Calculated properties

| crystal | symmetry | system | theory | remark | result | measured |
|---|---|---|---|---|---|---|
| ZrTiAg | P4/nmm | - | vdW-DF2 | - | electronic density of states near the Fermi level (within about 0.2 eV) 0.779 states/eV per atom | - |
| L12 Fe3Ge | - | +1.6% biaxial strain parallel to (001) | LDA | - | electronic density of states near the Fermi level (within about 0.2 eV) 0.943 states/eV per atom; average band velocity magnitude at EF 2.106 10⁵ m/s; near-EF spin polarization -67.21 %; largest single-site spin moment (m_max) 2.220 μB | unstrained Fe3Ge (Pm-3m): ordered moment 2.2 μB (for Fe, magnetization and Mossbauer spectroscopy) |
| SrCaAu2Zn | #44 | under uniaxial strain of +2% in the [001] direction | r²SCAN | - | electronic density of states near the Fermi level (within about 0.2 eV) 0.429 states/eV per atom; strain-induced change in total energy 1.900 meV atom⁻¹; uniaxial stress (tension positive) 1.208 GPa | - |
| Ba3Si5 | #189 | at the lattice parameters of Sr3Si5 | HSE06 | - | electronic density of states near the Fermi level (within about 0.2 eV) 0.287 states/eV per atom | - |
| Ti2ZrMoC4 | Pmmm | - | LDA | - | electronic density of states near the Fermi level (within about 0.2 eV) 0.393 states/eV per atom | - |
| Mn6O | P-31m | - | SCAN | - | electronic density of states near the Fermi level (within about 0.2 eV) 1.014 states/eV per atom | - |
| AgKIn2O2 | #8 | - | LAK | - | electronic density of states near the Fermi level (within about 0.2 eV) 0.260 states/eV per atom | - |
| (010) TiTaMo2 surface | #63 | t_film = 8.9 Å | HSE06 | - | electronic density of states near the Fermi level (within about 0.2 eV) 0.816 states/eV per atom | - |
| Ti2Sn | #194 | under uniaxial strain of +1.5% in the [11-20] direction | rMS-RPBEl | - | electronic density of states near the Fermi level (within about 0.2 eV) 0.546 states/eV per atom | - |
| NaCl-type NpTe | - | - | PBEsol | - | electronic density of states near the Fermi level (within about 0.2 eV) 4.145 states/eV per atom; average band velocity magnitude at EF 0.871 10⁵ m/s; near-EF spin polarization 89.06 %; Voigt–Reuss–Hill shear modulus 31.08 GPa; VRH-averaged elastic modulus E 81.09 GPa; c11 206.3 GPa | - |
| La3ScPt4 | #123 | at the lattice parameters of Ca3ScPt4 | LDA (VWN) | doubtful | electronic density of states near the Fermi level (within about 0.2 eV) 0.709 states/eV per atom | - |
| SnTe3 | P4/nmm | started as P21/m | HSE06 | - | electronic density of states near the Fermi level (within about 0.2 eV) 0.379 states/eV per atom | - |
| Hf2VTe6 | C2/m | - | MGGAC | - | electronic density of states near the Fermi level (within about 0.2 eV) 0.255 states/eV per atom; near-EF spin polarization 36.97 %; largest single-site spin moment (m_max) 1.824 μB | - |
| Pd2Au2Sn | #139 | - | r²SCAN+SOC | - | electronic density of states near the Fermi level (within about 0.2 eV) 0.348 states/eV per atom | - |
| 2H-VTe2 | P63/mmc | - | r²SCAN+D3(BJ) | - | electronic density of states near the Fermi level (within about 0.2 eV) 0.158 states/eV per atom; near-EF spin polarization 64.18 %; largest single-site spin moment (m_max) 1.264 μB | - |
| Mo5Pt4Mn | #123 | - | LDA | doubtful | electronic density of states near the Fermi level (within about 0.2 eV) 0.861 states/eV per atom | - |
| U2Co2Al | #127 | - | PBEsol | - | electronic density of states near the Fermi level (within about 0.2 eV) 1.653 states/eV per atom | - |
| ScPtGaAl | #36 | - | HISS | - | electronic density of states near the Fermi level (within about 0.2 eV) 0.264 states/eV per atom | - |
| ZrAg5O3 | P31m | - | LDA | - | electronic density of states near the Fermi level (within about 0.2 eV) 0.152 states/eV per atom | - |
| LaZrZn2Sb2 | #164 | - | PBEsol | - | electronic density of states near the Fermi level (within about 0.2 eV) 0.604 states/eV per atom; Voigt–Reuss–Hill shear modulus 22.49 GPa; VRH-averaged elastic modulus E 61.24 GPa; c11 116.9 GPa; c12 77.74 GPa; c13 68.05 GPa | - |
| VNb3C2N2 | #156 | - | HSE06 | - | electronic density of states near the Fermi level (within about 0.2 eV) 0.438 states/eV per atom | - |
| Ni2In5 | #12 | - | OFR2 | - | electronic density of states near the Fermi level (within about 0.2 eV) 0.496 states/eV per atom | - |
| Mo4CrAlN2 | P-6m2 | - | vdW-DF-C09 | - | electronic density of states near the Fermi level (within about 0.2 eV) 0.926 states/eV per atom | - |
| Hf2InN | #160 | - | optB88-vdW | - | electronic density of states near the Fermi level (within about 0.2 eV) 0.363 states/eV per atom; average band velocity magnitude at EF 4.866 10⁵ m/s; relative energy E_rel (reference: P63/mmc structure) 12.06 meV atom⁻¹ | - |
| Zn5SnSi | #123 | - | r²SCAN | - | electronic density of states near the Fermi level (within about 0.2 eV) 0.289 states/eV per atom | - |
| Ti4Mo3Ir | #47 | - | r²SCAN | - | electronic density of states near the Fermi level (within about 0.2 eV) 1.115 states/eV per atom | - |
| InB3P3As | #8 | - | vdW-DF-C09 | - | electronic density of states near the Fermi level (within about 0.2 eV) 0.044 states/eV per atom | - |
| YNi2Si2 | #139 | -1% biaxial strain parallel to (110) | OFR2 | - | electronic density of states near the Fermi level (within about 0.2 eV) 0.590 states/eV per atom; strain-induced change in total energy 2.421 meV atom⁻¹; average in-plane stress (tensile positive) -2.437 GPa | - |
| CdRuNi2C | P4/mmm | - | AM05 | - | electronic density of states near the Fermi level (within about 0.2 eV) 0.438 states/eV per atom | - |
| ScPdP | #189 | - | r²SCAN+rVV10 | - | electronic density of states near the Fermi level (within about 0.2 eV) 0.146 states/eV per atom | - |
| TiNbAl | P63/mmc | - | WC | - | electronic density of states near the Fermi level (within about 0.2 eV) 0.465 states/eV per atom | - |
| Co2ZnSn | #225 | - | PBEsol | - | electronic density of states near the Fermi level (within about 0.2 eV) 0.681 states/eV per atom; average band velocity magnitude at EF 2.913 10⁵ m/s; near-EF spin polarization 31.09 %; Voigt–Reuss–Hill shear modulus 44.69 GPa; VRH-averaged elastic modulus E 123.6 GPa; c11 190.0 GPa | - |